Simulation summary

With HSE06 hybrid DFT, we obtain for Cd5 Hg6 Se4 Te8 Zn1 (Fmm2, no. 42) (under +2.4% shear between [100] and [010]) a calculated VBM–CBM gap of 0.48 eV.
With HSE06 hybrid DFT, we obtain for TlRhVCl6 (P312) a calculated VBM–CBM gap of 1.67 eV.
With HSE06 hybrid DFT, we obtain for Ba1 F1 H3 Mg1 (Cmcm, no. 63) a calculated VBM–CBM gap of 2.70 eV.
With r2SCAN meta-GGA, we obtain for Ga1 S4 Sc5 (I4/m, no. 87) a calculated VBM–CBM gap of 0.00 eV.
Calculations on F6 In1 Pd1 Rb1 (C2, no. 5) with HSE06 hybrid DFT yield a calculated VBM–CBM gap of 3.59 eV.
With HSE06 hybrid DFT, we obtain for an Al5 Mo1 Ru6(001) slab (Immm, no. 71) (slab thickness = 19.0 Å) a calculated VBM–CBM gap of 0.00 eV.
Calculations on Cd4 Cl8 Hg1 (C2/m, no. 12) with HSE06 hybrid DFT yield a calculated VBM–CBM gap of 2.19 eV.
With r2SCAN meta-GGA, we obtain for antiperovskite Mg3NSb (using the Mg3NBi cell parameters) a calculated VBM–CBM gap of 1.13 eV. When Mg3NSb (Pm-3m) is measured, the smallest direct gap is 1.3 eV (film, 295 K, optical absorption onset).
Calculations on Hf1 O4 Sn1 (P21/c, no. 14) with HSE06 hybrid DFT yield a calculated VBM–CBM gap of 4.40 eV.
Calculations on Ga2 O6 Rh1 Sc1 (R-3m, no. 166) with G0W0 with spin-orbit coupling yield a calculated VBM–CBM gap of 2.96 eV.
With mBEEF, we obtain for Ag1 Cs1 Mg1 Te2 (I-4m2, no. 119) (using the CsAgCdTe2 cell parameters) a calculated VBM–CBM gap of 2.27 eV.
Calculations on Fr2PoO3 (P-3) with HSE06 hybrid DFT yield a calculated VBM–CBM gap of 4.37 eV.